First-principles data

* purple plague (AuAl2) in Fm-3m, Na substituting for Al, 12.5% Na: rev-vdW-DF2 density of states within about 0.4 eV of the Fermi energy 0.340 states/eV per atom
* Ir2HfSn in P63/mmc: DFT (r2SCAN) reflectivity (450 nm) 49 %, reflectivity (550 nm) 45 %, reflectivity (633 nm) 44 %, reflectivity (650 nm) 43 %
* Os(0001) on top of delafossite-structured CuAlO2(01−12): r2SCAN+rVV10 (remark: this method failed a lab check: a work of adhesion's change between two substrates) reversible work per unit area to separate the interface into two free surfaces 1.56 J/m^2, work of adhesion (lesser of the work of separation and twice the metal surface energy) 1.56 J/m^2, contact angle θ 125 °
* 1T-NbTe2 in P-3m1, trigonal, at 2 GPa: r2SCAN+D3(BJ) (remark: without LO-TO splitting) highest-frequency Γ mode without LO–TO splitting 268 1/cm [experiment: NbTe2 (monoclinic distorted 1T, C2/m) at ambient pressure: highest zone-centre phonon 254.1 cm⁻¹ (Raman spectroscopy)]
* Ca2Pd2Au3 in C2/m, monoclinic: DFT (r2SCAN) (remark: metallic, and in good metals electrons carry most of the heat) Pugh's ductility index (B/G) 3.29, longitudinal sound velocity 3.51 km/s, transverse sound velocity 1.63 km/s, Debye-averaged speed of sound 1.84 km/s, Debye temperature (ΘD) 201 K, amorphous limit of the lattice thermal conductivity 0.51 W/m·K
* RbSbTeO6 in P312, trigonal: DFT (r2SCAN) r2SCAN-BTE phonon thermal conductivity at 300 K, maximised over all directions 8.67 W/m·K
* CaB4O7 in Pmn21, self-trapped electron: DFT (r2SCAN) self-trapping energy 0.42 eV, Ec − Et 1.21 eV, energy cost of the lattice distortion 0.79 eV, hopping barrier 0.13 eV
* RbBiBe2Cl8 in R-3: r2SCAN+rVV10 electron density-of-states effective mass 7.4 mₑ, effective density of states at the conduction band edge at 300 K 5.1e+20 cm^-3, energy separation between the two lowest conduction bands 0.00 eV, hole eff. mass 6.7 mₑ, hole density-of-states effective mass 14 mₑ, effective valence band density of states (300 K) 1.3e+21 cm^-3
* Li7MgCu4Ge3Si in R3m, (01-12) surface: r2SCAN+rVV10 surface energy 1.11 J/m^2
* LiGaSi2O6 clinopyroxene in C2/c, monoclinic, point defect Mg_Ga: hybrid DFT (HSE06) (remark: further charges may be stable; The perfect crystal gains by a distortion that a defect or a carrier set off in another calculation, so it is probably unstable at 0 K, and these numbers are for the undistorted form) charge-state transition level (0/-) referenced to the VBM 0.96 eV, charge-state transition level (0/-) under the CBM 5.56 eV
* Ca6Mg23 in Fm-3m, cubic: DFT (r2SCAN) average QTAIM charge of Ca 1.26 e, average QTAIM charge of Mg -0.33 e
* TlRu(PO4)2 in R-3, rhombohedral, 99Ru Mössbauer spectrum: DFT (r2SCAN) isomeric shift of ruthenium referred to Ru metal -0.01 mm/s, quadrupole coupling eQV_zz at the Ru site -0.11 mm/s, electric field gradient Vzz at Ru -1.48 ×10²¹ V/m², EFG asymmetry parameter η at the Ru site 0.44
* Sc5IrPd2 in I4/mcm, tetragonal: DFT (r2SCAN) shear modulus G 21.4 GPa, Young modulus 60.0 GPa, ν 0.40, density ρ 6.60 g/cm3, bulk modulus under hydrostatic loading 99.0 GPa, AU 0.22
* Lu3RhO6 in Ia-3, cubic: hybrid DFT (HSE06) theoretical Eg (direct) 2.96 eV, theoretical Eg^SOC 2.89 eV
* CaGeTe2 in P4/mmm: r2SCAN+rVV10 shifted to the HSE06 gap n⊥c (λ = 589 nm) 3.28, index of refraction along c at a wavelength of 589 nm 3.73
* Ba3Fe2Ge4O14 in C2, monoclinic: r2SCAN+U and HSE06 maximum longitudinal piezoelectric coefficient e33* 1.10 C m⁻², maximum longitudinal piezoelectric coefficient d33* 28.9 pC/N, max. piezo charge constant d (shear mode) 42.2 pC/N, magnitude of the hydrostatic piezoelectric strain constant 6.3 pC/N, longitudinal piezoelectric g constant maximised over direction 182 mV m/N, largest electromechanical coupling k_t² 9.0 %
* CaMg5Sb4 in P-3m1, trigonal: PBE0 theoretical Eg^dir 2.482 eV
* Rb2CaSi4O10 in P-1: DFT (r2SCAN) mh* (18° from b) 5.5 mₑ, effective hole mass along a direction tilted 2° from the c axis 13 mₑ
* LaRhO3 in Pnma, orthorhombic, on the r2SCAN structure: LC-ωPBE theoretical VBM–CBM gap 7.71 eV [experiment: band gap 1.6 eV]
* Li4La3Pt4 in Immm, orthorhombic: r2SCAN, from the optical spectrum free-carrier plasma energy 3.51 eV
* ScHf5Ir6 in Immm, orthorhombic: DFT (r2SCAN) formation energy from the elements -0.99 eV/atom
* BaLaAlO4 in P2_12_12_1, orthorhombic: r2SCAN shifted to the HSE06 gap direct absorption edge (α = 1 μm⁻¹) 6.26 eV, theoretical onset–gap separation (E_onset − E_gap) 0.19 eV, direct absorption edge (α = 10 μm⁻¹) 6.50 eV, direct contribution to the absorption coefficient at 589 nm 0.00 per μm, limiting efficiency of a 0.5-micrometre-thick solar cell based on the direct absorption spectrum 0.0 %
* P3221 SiO2(10-10) on Pnna BiTaO4(010): r2SCAN+rVV10 shortest interatomic distance across the interface 1.63 Å
* BaF2(110) (Fm-3m) on top of SiO2(10-11) (P3_221), lattice match 2: r2SCAN+rVV10 with HSE06 band edges band offset VBM(BaF2) − VBM(SiO2) -1.23 eV, band offset CBM(BaF2) − CBM(SiO2) -0.254 eV